Computed values

Compound  Space group  Theory  Volume [Å³/atom]  experiment
CaSc2ZrO6  R3  rigid-ion Morse (force field)  12.6  -
orthorhombic Cs4Mg2Cd2As3P  Fmm2  DFT-PBEsol  29.8  -
hexagonal Zr3In  P63/mmc  DFT-PBEsol  21.6  Zr3In (Pm-3m): volume 22.18 Å³/atom (diffraction)
rhombohedral Ir3S8  R-3  DFT-r2SCAN  16.7  -
rhombohedral Mg2Pd4AuTe  R-3m  DFT-r2SCAN  16.7  -
HfTiMnPt  P4mm  DFT-r2SCAN  15.6  -
cubic Rh2ZnAl  Fm-3m  OFR2  13.1  -
orthorhombic C7H5CuN3O2  Pnma  r²SCAN+rVV10  10.3  -